Simulation summary

When YNbO4 (P-4m2) (at 8 GPa) is calculated with GW (G0W0 from PBE), the calculated band gap is 2.70 eV. In experiments on YNbO4 (C2/c) at ambient pressure, the band gap is 4.4 eV (transmittance).